DFT results

crystal; symmetry; case; functional; result; experiment
FeF4; P21/c; -; r²SCAN+U+rVV10; "vibrational entropy (50 K) 9.5 J/(mol K); vibrational entropy (100 K) 32.0 J/(mol K); vibrational entropy (200 K) 77.5 J/(mol K); vibrational entropy (298 K) 114.5 J/(mol K); vibrational entropy (600 K) 191.5 J/(mol K); vibrational entropy (1000 K) 252.5 J/(mol K)"; -
BaCu2Te2; #62; -; r²SCAN, harmonic, at constant volume; harmonic heat capacity at 298 K by r2SCAN 122.0 J/(mol K); -
RuAl2; #62; -; r²SCAN; "lowest optical phonon at the zone centre (negative if imaginary) 87.64 cm⁻¹; mean linear thermal expansion coefficient at 300 K 8.983 10⁻⁶/K; mean Grüneisen parameter at 300 K 1.826; heat capacity at constant pressure at 300 K 66.90 J/(mol K); entropy at 298.15 K 71.19 J/(mol K)"; RuAl2 (orthorhombic TiSi2 type, Fddd): heat capacity 62.01 J/(mol K) (ceramic, 300 K, laser flash)
Sn-doped Ni3Al (Sn on 2/5 Al sites); -; -; r²SCAN; "volume change on forming from the elements -10.82 %; heat of formation -0.3044 eV/atom; energy above competing phases 0.0167 eV/atom"; -
Sc2NbMn5B2; #127; -; r²SCAN; "energy above hull 140 meV/atom; cohesive energy 4.54 eV/atom; states at Fermi level 0.52 per eV per atom; unenhanced Sommerfeld coefficient 12.3 mJ/(mol K²); density 6.03 g/cm³"; -
Y2FeC; #71; +0.5% biaxial strain in the (001) plane; PBEsol+DMFT; electronic heat capacity coefficient γ 14.672 mJ/(mol K²); -
AgZn7Ga4; #164; -; r²SCAN; "energy above hull 75 meV/atom; cohesive energy 1.98 eV/atom; states at Fermi level 0.28 per eV per atom; unenhanced Sommerfeld coefficient 8.0 mJ/(mol K²); density 7.44 g/cm³"; -
juangodoyite Na2Cu(CO3)2; P21/c; -; r²SCAN; "isochoric heat capacity (50 K) 36 J/(mol K); isochoric heat capacity (100 K) 92 J/(mol K); isochoric heat capacity (200 K) 150 J/(mol K); isochoric heat capacity (298 K) 180 J/(mol K); isochoric heat capacity (600 K) 231 J/(mol K); isochoric heat capacity (1000 K) 255 J/(mol K)"; -